{"compound": "NiPdAs4", "space_group": "P2_1/c", "method": "r2SCAN meta-GGA", "principal EFG component V_zz at the Ni site [×10²¹ V/m²]": -2.42, "asymmetry parameter of the electric field gradient at Ni": 0.26, "absolute value of eQV_zz/h at the nickel nucleus [MHz]": 9.50, "frequency of the uppermost Ni NQR line [MHz]": 4.80}
{"compound": "CrIrP", "space_group": "Pnma", "method": "r2SCAN meta-GGA", "density of states at the Fermi level [per eV per atom]": 0.054}
{"compound": "Ba2YAg5S6", "space_group": "C2/m", "method": "r2SCAN meta-GGA", "highest lattice vibrational frequency [cm⁻¹]": 334, "highest zone-center longitudinal optical phonon frequency [cm⁻¹]": 334, "mean vibrational frequency [cm⁻¹]": 141, "equivalent Debye temperature for the first phonon frequency moment [K]": 271, "width of the largest phonon bandgap [cm⁻¹]": 15, "zero-point vibrational energy [meV per atom]": 26.3}
{"compound": "Sc2Hf2N3", "space_group": "C2/m", "method": "r²SCAN, at 300 K with vibrations", "r2SCAN volume at 300 K including vibrational effects [Å³ per atom]": 13.34}
{"compound": "CH3N5", "space_group": "P2_12_12_1", "method": "r²SCAN+rVV10", "electron effective mass m_e* along the b direction [mₑ]": 1.0, "electron effective mass along a [mₑ]": 2.1}
{"compound": "Pt2CrSe6", "space_group": "C2/m", "method": "r²SCAN+rVV10", "avg. on-site spring constant k of Pt [N/m]": 269, "avg. on-site spring constant k of Cr [N/m]": 139, "avg. on-site spring constant k of Se [N/m]": 135}
{"compound": "CuZnW2O8", "space_group": "P1", "method": "HSE06 hybrid DFT", "computed direct band gap [eV]": 3.72, "computed E_gap with SO coupling [eV]": 3.58}
{"compound": "M-YTaO4", "space_group": "C2/c", "system": "+1% uniaxial strain along [100]", "method": "PBE0", "computed E_g (direct) [eV]": 6.707, "strain energy per atom [meV per atom]": 0.794, "tension-positive uniaxial stress [GPa]": 2.043, "experiment": "unstrained YTaO4 (C2/c): band gap 5.0 eV (transmittance)"}
{"compound": "BaLa2MnTeS4", "space_group": "I4/mcm", "method": "r2SCAN meta-GGA", "net magnetic moment μ [μB/atom]": 0.00}
{"compound": "MgIn2SiN4", "space_group": "I-42m", "system": "under biaxial strain of +2.4% in the (001) plane", "method": "MACE-MPA-0+D3(BJ) (machine-learned potential)", "atomic volume [Å³ per atom]": 13.1}
{"compound": "CuFe2I6Br2", "space_group": "P-1", "method": "r²SCAN+U+rVV10", "number of 3d electrons per copper atom in filled states": 9.7, "Cu 3d-band center vs. VBM (occupied states) [eV]": -3.25, "number of 3d electrons per iron atom in filled states": 6.1, "Fe 3d-band center vs. VBM (occupied states) [eV]": -5.50, "number of 5p electrons per iodine atom in filled states": 5.3, "I 5p-band center vs. VBM (occupied states) [eV]": -1.69}
{"compound": "NbFe2Au7", "space_group": "P4/nmm", "method": "r2SCAN meta-GGA", "crystallographic density D_x [g/cm³]": 16.05, "formation energy with respect to competing phases [meV per atom]": 4, "crystal binding energy relative to isolated atoms [eV/atom]": 4.02, "Fermi-level density of states [per eV per atom]": 0.45}
{"compound": "Sc4ZrC2N3", "space_group": "R-3m", "system": "spin-orbit: if heavy", "method": "isotropic Eliashberg theory in r²SCAN", "r2SCAN-based isotropic Migdal–Eliashberg critical temperature corrected for spin-orbit interaction where applicable [K]": 0.0}
{"compound": "NaCl-type terbium phosphide", "method": "r2SCAN meta-GGA", "density of states at the Fermi level [per eV per atom]": 0.082}
{"compound": "natrochalcite-type NaNi2H3S2O10", "method": "r²SCAN+U", "asymptotic Curie temperature [K]": 9.1}
{"compound": "Ti4Co2Ga5", "space_group": "P2/m", "method": "r2SCAN meta-GGA", "remark": "metallic, and in good metals electrons carry most of the heat", "Pugh's ratio B/G": 1.61, "v_l [km s⁻¹]": 5.92, "shear wave velocity [km s⁻¹]": 3.45, "average acoustic velocity [km s⁻¹]": 3.83, "characteristic Debye temperature Θ [K]": 464, "κ_L,min [W/m·K]": 1.2}
{"compound": "In12Ga4Ir2O15", "space_group": "Pnn2", "method": "HSE06 hybrid DFT", "computed direct band gap [eV]": 2.41, "computed E_gap with SO coupling [eV]": 2.38}
{"compound": "SrNiSi2", "space_group": "R3m", "method": "DFT (PBEsol)", "Debye temperature (elastic) [K]": 392.7}
{"compound": "Co4Pd3Pt3Ni2", "space_group": "P1", "method": "r2SCAN meta-GGA", "E_f [eV/atom]": -0.04}
{"compound": "TiCrMn2", "space_group": "P4/mmm", "method": "r2SCAN meta-GGA", "principal EFG component V_zz at the Ti site [×10²¹ V/m²]": 1.51, "asymmetry parameter of the electric field gradient at Ti": 0.00, "absolute value of eQV_zz/h at the titanium nucleus [MHz]": 9.00, "frequency of the uppermost Ti NQR line [MHz]": 1.93, "principal EFG component V_zz at the Cr site [×10²¹ V/m²]": -1.65, "asymmetry parameter of the electric field gradient at Cr": 0.00}
{"compound": "tetragonal lanthanum oxychloride (001)/fcc silver(100)", "method": "r²SCAN+rVV10", "remark": "an idealized interface; this method failed its lab check", "relaxed-ion A/C of the interface [m²/F]": 1.4, "extra SiO₂-equivalent thickness with electronic and lattice screening [angstrom]": 0.5}
{"compound": "Li2CePmSe4", "space_group": "P2/m", "method": "r2SCAN meta-GGA", "E_f [eV/atom]": -1.93}
{"compound": "Ho3CrB7", "space_group": "Cmcm", "method": "r2SCAN meta-GGA", "L*": 71, "CIELAB a*": -1, "b*": 3, "CIELAB chroma C*": 3}
{"compound": "Hf8Rh3Ag", "space_group": "P4/mmm", "method": "r2SCAN meta-GGA", "number of interstitial electrons per formula unit": 0.47}